Simulation summary

rhombohedral MnCr3Se8 (R-3m)
functional: r²SCAN+rVV10
wavenumber shift per unit pressure of the highest-lying mode: 4.8 cm-1/GPa
Grüneisen parameter γ_i of the highest-wavenumber mode: 0.72
minimum mode Grüneisen parameter γ_min (ω ≥ 50 cm-1): 0.5
bulk modulus of elasticity: 40 GPa

hcp Al (P63/mmc)
functional: DFT (r2SCAN)
wavenumber shift per unit pressure of the highest-lying mode: 7.2 cm-1/GPa
Grüneisen parameter γ_i of the highest-wavenumber mode: 1.85
minimum mode Grüneisen parameter γ_min (ω ≥ 50 cm-1): 1.8
bulk modulus of elasticity: 88 GPa
expt.: Al (Fm-3m): bulk modulus = 75 GPa (293 K)

rock-salt HfN (Fm-3m)
functional: DFT (r2SCAN)
wavenumber shift per unit pressure of the highest-lying mode: 3.5 cm-1/GPa
Grüneisen parameter γ_i of the highest-wavenumber mode: 1.97
minimum mode Grüneisen parameter γ_min (ω ≥ 50 cm-1): 1.97
bulk modulus of elasticity: 282 GPa
expt.: bulk modulus = 306 GPa (rock salt)

tetragonal RbNdTe4 (P4/nbm)
functional: r²SCAN+rVV10
wavenumber shift per unit pressure of the highest-lying mode: 3.6 cm-1/GPa
Grüneisen parameter γ_i of the highest-wavenumber mode: 0.55
minimum mode Grüneisen parameter γ_min (ω ≥ 50 cm-1): 0.47
bulk modulus of elasticity: 28 GPa

monoclinic La2N2S (C2/c)
functional: DFT (r2SCAN)
wavenumber shift per unit pressure of the highest-lying mode: 6.4 cm-1/GPa
Grüneisen parameter γ_i of the highest-wavenumber mode: 0.54
minimum mode Grüneisen parameter γ_min (ω ≥ 50 cm-1): 0.54
bulk modulus of elasticity: 90 GPa

orthorhombic CaTiO3 (Pnma)
functional: DFT (r2SCAN)
wavenumber shift per unit pressure of the highest-lying mode: 5.3 cm-1/GPa
Grüneisen parameter γ_i of the highest-wavenumber mode: 1.24
minimum mode Grüneisen parameter γ_min (ω ≥ 50 cm-1): 0.72
bulk modulus of elasticity: 191 GPa
expt.: bulk modulus = 170 GPa (in situ X-ray diffraction equation of state)

γ-TiCu
functional: DFT (r2SCAN)
wavenumber shift per unit pressure of the highest-lying mode: 3.1 cm-1/GPa
Grüneisen parameter γ_i of the highest-wavenumber mode: 1.41
minimum mode Grüneisen parameter γ_min (ω ≥ 50 cm-1): 1.38
bulk modulus of elasticity: 144 GPa

tetragonal Sc2Au2Sn (P4/mbm)
functional: DFT (r2SCAN)
wavenumber shift per unit pressure of the highest-lying mode: 4.8 cm-1/GPa
Grüneisen parameter γ_i of the highest-wavenumber mode: 2.02
minimum mode Grüneisen parameter γ_min (ω ≥ 50 cm-1): 1.3
bulk modulus of elasticity: 104 GPa

Ca3VN3 (Cmcm)
functional: DFT (r2SCAN)
wavenumber shift per unit pressure of the highest-lying mode: 5.6 cm-1/GPa
Grüneisen parameter γ_i of the highest-wavenumber mode: 0.68
minimum mode Grüneisen parameter γ_min (ω ≥ 50 cm-1): 0.09
bulk modulus of elasticity: 94 GPa

orthorhombic Mn2CoSn (Imm2)
functional: DFT (r2SCAN)
wavenumber shift per unit pressure of the highest-lying mode: 4.1 cm-1/GPa
Grüneisen parameter γ_i of the highest-wavenumber mode: 1.65
minimum mode Grüneisen parameter γ_min (ω ≥ 50 cm-1): 1.4
bulk modulus of elasticity: 101 GPa

rhombohedral SrCoO3 (R-3m)
functional: r²SCAN+U
wavenumber shift per unit pressure of the highest-lying mode: 7.5 cm-1/GPa
Grüneisen parameter γ_i of the highest-wavenumber mode: 2.11
minimum mode Grüneisen parameter γ_min (ω ≥ 50 cm-1): 1.33
bulk modulus of elasticity: 153 GPa